{"compound": "ZrCu8In3", "space_group": "P3m1, #156", "method": "r2SCAN meta-GGA", "electrons per atom (filled shells, In 5p)": 2.6, "band centre from the Fermi level (filled shells, In 5p) [eV]": -3.91}
{"compound": "Li3WCu3P4", "space_group": "P-43m", "method": "r2SCAN+rVV10", "density [g/cm³]": 4.86, "energy above competing phases [meV/atom]": -11, "cohesive energy [eV/atom]": 4.12}
{"compound": "ZrRh2Li", "space_group": "P4/mmm, #123", "method": "DFT (PBEsol)", "volume [Å³/atom]": 15}
{"compound": "glassy O0.6667Te0.3333", "system": "substitutional carbon impurity at the oxygen site, ⟨…⟩ over sites", "method": "HSE06 hybrid DFT", "remark": "this method failed its lab check; a learned potential made the glass; only 1 of 6 sites gave a value", "effective correlation energy U (charge +1) [eV]": -0.72}
{"compound": "non-crystalline Ni62Si13Zr25", "method": "r2SCAN meta-GGA", "remark": "a learned potential made the glass; this method failed its lab check", "total thermal conductivity (600 K) [W/(m K)]": 9.20}
{"compound": "In2CrWO8", "space_group": "Cmmm", "method": "r2SCAN+U", "Neel temperature [K]": 5.7, "mean field temperature [K]": 12, "Curie Weiss temperature [K]": -11}
{"compound": "Mg2NiCr3S8", "space_group": "R-3m, #166", "system": "T = 600 K", "method": "r2SCAN meta-GGA", "frequency below which heat is carried in 100 nm grains (50%) [cm-1]": 72, "frequency below which heat is carried in 100 nm grains (90%) [cm-1]": 202}
{"compound": "Sr2Mg", "space_group": "P4/mmm", "method": "r2SCAN meta-GGA", "field gradient Vzz (Mg) [×10²¹ V/m²]": 0.11, "field gradient's asymmetry (Mg)": 0.00, "quadrupole coupling size (Mg) [MHz]": 0.513, "highest NQR line (Mg) [MHz]": 0.154}
{"compound": "27R-SiC", "space_group": "R3m", "method": "r2SCAN+rVV10", "volume [Å³/atom]": 10, "experimental value": "volume 10.34 Å³/atom (27-layer polytype, diffraction)"}
{"compound": "Mg2In", "space_group": "P-62m, #189", "method": "r2SCAN meta-GGA", "root mean square Fermi speed [×10⁶ m/s]": 0.99, "coupling weighted logarithmic mean phonon energy [meV]": 11, "coupling weighted root mean square phonon energy [meV]": 16, "lambda times mean square phonon energy [meV²]": 100, "phonon energy below which half of lambda lies [meV]": 9.5, "highest phonon energy [meV]": 30}
{"compound": "KAlP2S7", "space_group": "C2, #5", "method": "r2SCAN + SOC", "r2SCAN gap with the coupling [eV]": 2.94}
{"compound": "CuAgSn", "space_group": "P4/nmm, #129", "method": "DFT (PBEsol)", "lowest optical phonon at the zone centre (negative if imaginary) [cm⁻¹]": 57.37, "resistivity from phonons at 300 K (in the basal plane) [μΩ cm]": 7.188, "resistivity from phonons at 300 K (along c) [μΩ cm]": 9.390, "electron-phonon coupling constant λ": 0.385, "electrons' mean free path at 300 K [nm]": 12.80}